- barium monoselenide [P63/mmc]: the RPA on the volume (on PBEsol's orbitals) equilibrium volume V0 within the random phase approximation (RPA) 43.84 Å3/atom [experimental value: BaSe (Fm-3m): volume 35.94 Å³/atom (diffraction)]
- CsCl-type GaRu: PW91 (remark: without LO-TO splitting) highest-frequency Γ mode without LO–TO splitting 199 cm⁻¹
- strontium tungsten sulfide (SrWS4) [I41/a]: PET-OMAD-S (machine-learned potential) second-order elastic constant C44 15.13 GPa, VRH Poisson's ratio 0.344, polycrystalline longitudinal sound velocity 3.524 km/s, isotropic aggregate VS 1.719 km/s, ΘD (elastic) 196.5 K
- H3Cl3O2 [Cm]: rev-vdW-DF2 total magnetic moment per atom 0.0 Bohr magnetons per atom
- Lu(BF4)F2 [P-4m2]: DFT-r2SCAN ion-clamped dielectric constant 1.95, lowest Γ-point optical vibrational wavenumber -138 cm⁻¹, maximum zone-center phonon frequency with LO-TO splitting 1298 cm⁻¹
- intermetallic FeCoPd [I4mm], (110) slab, 7.8 Å film: DFT-PBEsol nearest-neighbor distance averaged over all atoms 2.406 Å, slab thickness between the outermost nuclei 5.807 Å, minimum nearest-neighbour distance 2.277 Å
- TlCs2AsO3 [R3m], temperature: 300, carriers: holes, doping: 19: r²SCAN's bands with HSE06's correction to the gap (with spin-orbit coupling) theoretical Eg (with SOC) 2.18 eV
- alpha-nickel monosulfide [P63/mmc]: DFT-PBEsol ρ0 × λ (∥ c) 6.849 10⁻¹⁶ Ω m²